Computed values

- LaYPt4Sn2 (P-6m2): r²SCAN formation enthalpy -1.04 eV per atom
- SrLa4Sb5 (Immm): r2SCAN+rVV10 formation enthalpy -1.40 eV per atom
- NbRe3Se6Te2 (P3m1): OFR2 (remark: doubtful: it includes the strain energy of another functional's geometry) formation enthalpy -0.26 eV per atom
- TaSbO5 (Cc): r²SCAN formation enthalpy -2.27 eV per atom
- YTi2InC (P4/mmm): SCAN (remark: doubtful: it includes the strain energy of another functional's geometry) formation enthalpy -0.58 eV per atom
- La2Pd3CuSn4 (P-4m2): r²SCAN formation enthalpy -0.77 eV per atom
- alpha-Fe2O3: r²SCAN formation enthalpy -1.69 eV per atom; vs experiment: formation enthalpy = -824.2 kJ/mol (haematite, 298.15 K)
- CdZn4Te4S (I-4): r²SCAN formation enthalpy -0.61 eV per atom
- Ta3TiNb10Pd2 (Pmmm): PET-MAD-S 1.6 (machine-learned potential) formation enthalpy -0.05 eV per atom
- LaRhPdSn2 (P2_1/m): r²SCAN formation enthalpy -0.85 eV per atom
- Ga2TeSe2 (Pmmn): HSE06+D3 formation enthalpy -0.53 eV per atom
- Sr2Zn3Ga4Sn (P-4m2): PET-MAD-S 1.6 (machine-learned potential) formation enthalpy -0.41 eV per atom
- B-type Sm2O3: revPBE formation enthalpy -3.23 eV per atom; vs experiment: formation enthalpy = -1823.6 kJ/mol (monoclinic, 298 K)
- BaSr3In4As4 (I4mm): PBEsol+D3(BJ) (remark: doubtful: it includes the strain energy of another functional's geometry) formation enthalpy -0.67 eV per atom
- Cu2Au7Al2 (C2/m): r²SCAN formation enthalpy -0.17 eV per atom
- C15H17ClCuN2O2 (P-1): r2SCAN+rVV10 formation enthalpy -0.18 eV per atom
- ZrTi5C4 (P3m1): r²SCAN formation enthalpy -0.84 eV per atom
- Hf4C3As (P6_3/mmc): r²SCAN formation enthalpy -1.11 eV per atom
- KLiPdCl6 (P312): r2SCAN+D3(BJ) formation enthalpy -1.32 eV per atom
- scrutinyite (PbO2), spin-unpolarized: r²SCAN formation enthalpy -0.95 eV per atom; vs experiment: PbO2 (α, Pbcn): formation enthalpy = -265.8 kJ/mol (298 K)
- Sc6Sn2O (P-3m1): BEEF-vdW formation enthalpy -1.04 eV per atom
- Ni5Pd12Pt (C2/m): r²SCAN formation enthalpy 0.01 eV per atom
- Ni6PtGa (P-6m2): r²SCAN formation enthalpy -0.14 eV per atom
- RbCuRhCl6 (C2): r2SCAN+U+rVV10 formation enthalpy -1.10 eV per atom
- Pb3Se2Te (P2/m): BEEF-vdW (remark: doubtful: it includes the strain energy of another functional's geometry) formation enthalpy -0.51 eV per atom
- AgMgNiF6 (C2/c): r2SCAN+U formation enthalpy -2.46 eV per atom
- Rh2S3 (Pbcn): r²SCAN formation enthalpy -0.63 eV per atom; vs experiment: formation enthalpy = -260 kJ/mol (298 K, thermochemical tables)
- GaAl2Sb3 (P3m1), P3m1 site ordering, fraction of unlike pairs = 17%: r2SCAN+D4 formation enthalpy -0.21 eV per atom
- sigma-Nb2Pt: r²SCAN formation enthalpy -0.54 eV per atom
- Hf2WNi4Ge4 (Immm): AM05 (remark: doubtful: it includes the strain energy of another functional's geometry) formation enthalpy -0.46 eV per atom
- Cu3Al3SiSe8 (P-4): PBEsol formation enthalpy -0.56 eV per atom
- NaCuF4 (P2_1/c): r²SCAN formation enthalpy -2.12 eV per atom